* Ba3As2P (P-62m): HSE06+SOC Seebeck tensor component Saa at 600 K without doping -396 μV/K, Seebeck tensor component Saa at 900 K without doping -321 μV/K, Seebeck tensor component Scc at 600 K without doping -711 μV/K, Seebeck tensor component Scc at 900 K without doping -550 μV/K
* Cs2NiCrSe4 (C2/c): r2SCAN+rVV10 net magnetization 0.00 μB per atom
* Ba2MgBi2 (Cmc21, orthorhombic), absolute temperature 600 K: r2SCAN+rVV10 third- to second-order force ratio F3/F2 in percent at classical thermal displacements 27, percent of heat-carrying phonon scattering due to four-phonon processes 12, percentage of lattice thermal conductivity from wave-like tunnelling 11
* Zr2NiSi3 (Fmmm, orthorhombic): r²SCAN mean Bader effective charge QB of Zr 1.58 e, mean Bader effective charge QB of Ni -1.30 e, mean Bader effective charge QB of Si -0.62 e
* Sr on AlP(110): r²SCAN interfacial energy -0.934 J m⁻²
* RbKLi2Se2 (P4mm, tetragonal), -3% isotropic strain within the (110) plane: MS1 energy difference ΔE with respect to the unstrained lattice 9.390 meV atom⁻¹, direction-averaged in-plane stress σip (positive for tension) -1.952 GPa
* scheelite-type lutetium orthovanadate (I41/a, tetragonal), substitutional germanium on the vanadium site, sublattice concentration 1/4: BEEF-vdW net magnetic moment of the simulation cell (spin only) 0.999 μ_B, largest single-site spin moment (m_max) 0.115 μ_B
* NpBr4Cl2 (P-1, triclinic): r2SCAN+rVV10 shifted to the HSE06 gap refractive index at 589 nm in a direction 29° from the a axis 2.91, n(589 nm) at 56° from the b axis 3.01, 589 nm index of refraction with vibration direction nearly normal to (001) 3.46
* GeSe(100) (Pnma) contacted by NbAu2(10-10) (P6/mmm): r2SCAN+rVV10 with HSE06 band edges (remark: this method failed a lab check: a barrier's change between two metals on one substrate) ΦBn 0.39 eV, ΦBp 0.94 eV
* C6H10 (P-1): HSE06 calculated E_gap 5.84 eV
* Ca2CdZnAs2S (R3m, rhombohedral): HSE06 calculated Eg (direct) 1.59 eV, calculated band gap in the presence of spin-orbit coupling 1.49 eV
* BaV2O2F8 (P-1, triclinic): r2SCAN+rVV10 V–O nearest-neighbor distance 1.57 Å, V–F nearest-neighbor distance 1.79 Å, Ba–F nearest-neighbor distance 2.74 Å
* Ba6Mo3O14 (P3): r2SCAN+U, with HSE06's ε∞ max. Gamma-point phonon frequency (incl. LO/TO splitting) 904 cm^-1
* CsEuS2 (P63/mmc): r2SCAN+rVV10 mean Bader effective charge QB of Cs 0.78 e, mean Bader effective charge QB of Eu 1.77 e, mean Bader effective charge QB of S -1.27 e
* Ba2Au3Bi5 (Ibam, orthorhombic): r2SCAN+rVV10 calculated E_gap 0.00 eV
* BiRhTeO6 (P-31c), holes: r2SCAN+SOC (remark: The undoped crystal's own electrons and holes change the coefficient by 10 μV/K or more up to 10¹⁸ per cm³ at 900 K, and the second set's often at heavier doping and lower temperature too. Those values hang on the gap, and on giving electrons and holes the same relaxation time. r2SCAN usually makes a gap too narrow. HSE06 gives these bands a gap of 2.36 eV) thermopower at 600 K for a doping level of 1e+18 cm⁻³ 729 μV/K, thermopower at 600 K for a doping level of 1e+19 cm⁻³ 530 μV/K, thermopower at 600 K for a doping level of 1e+20 cm⁻³ 333 μV/K, thermopower at 600 K for a doping level of 1e+21 cm⁻³ 144 μV/K
* Ba3AsS (P21/m, monoclinic): r2SCAN+rVV10 avg. Bader vol. (Ba) 36.6 Å³, avg. Bader vol. (As) 47.1 Å³, avg. Bader vol. (S) 38.1 Å³
* Bi2O2Se(103) (I4/mmm) on a GeTe(110) (Fm-3m) substrate: r2SCAN+rVV10 work per unit area to separate the interface into two free surfaces 0.56 J m⁻², shortest interatomic distance across the interface 1.92 Å
* Ca2LaZn (I4/mmm, tetragonal): r2SCAN+rVV10 heat of formation -0.15 eV/atom
* TiNi4Pt (F-43m): r²SCAN bulk elastic modulus 227 GPa
* RhSbS (P213, cubic): r²SCAN vibrational frequency with the highest IR intensity 217 cm^-1, IR intensity of the most intense mode 416 km/mol, total infrared intensity 711 km/mol, largest ωLO among the polar modes 345 cm^-1
* Na4PbSi2S6 (C2, monoclinic): r2SCAN+SOC valence-band spin splitting 2 meV, spin splitting ΔCB 570 meV
* BaMn2Bi2 (I4/mmm, tetragonal), at p = 1.5 GPa: BEEF-vdW largest single-site spin moment (m_max) 3.915 μ_B; vs experiment: BaMn2Bi2 (ThCr2Si2-type, I4/mmm) at ambient pressure: ordered moment = 3.83 μB (single crystal, for Mn, 4 K, single-crystal neutron diffraction)
* Cr3Si on Si(001), with segregated B: r2SCAN with HSE06 band edges (remark: this method failed its lab check) ΦBn 0.50 eV, ΦBp 0.62 eV
* Ru3P4 (P21/m): r2SCAN+rVV10 ρ_calc 7.07 g/cc, E_hull (compound itself excluded from the hull) 139 meV atom⁻¹, cohesive energy 5.42 eV/atom, total DOS at the Fermi energy 0.31 per eV per atom
* Gd11Ir3Br15 (P63/m, hexagonal): r2SCAN+rVV10 Gd–Ir nearest-neighbor distance 2.68 Å, Gd–Br nearest-neighbor distance 2.88 Å
* ZnBiO2I (I4mm, tetragonal): PBEsol (remark: without LO-TO splitting) highest-frequency Γ mode without LO–TO splitting 489 cm^-1
* C(0001) (P63/mmc) on a GaSe(0001) (P63/mmc) substrate: r2SCAN+rVV10 (remark: this method failed a lab check: work of separation) work per unit area to separate the interface into two free surfaces 0.295 J m⁻²
* germanium nitride (I-43d, cubic): HSE06 calculated E_gap 3.35 eV
* NiB4O7 (P6522): r2SCAN+U distance to the convex hull 0.0 meV atom⁻¹, ρ_calc 3.89 g/cc
* Ca2US4 (Pbam): r²SCAN electron DOS effective mass 2.8 mₑ, 300 K effective density of conduction-band states NC 1.2e+20 cm^-3, energy difference from the first conduction band to the next with the same spin 0.00 eV, energy of the opposite-spin conduction band minimum above the CBM 0.85 eV, mh* 3.2 mₑ, hole DOS effective mass 4.4 mₑ
* Pd(111)–1L-GeS interface: r2SCAN+rVV10 with HSE06 band edges (remark: this method failed a lab check: a barrier's change between two contacts, against spectra) ΦBn 1.035 eV, ΦBp 1.365 eV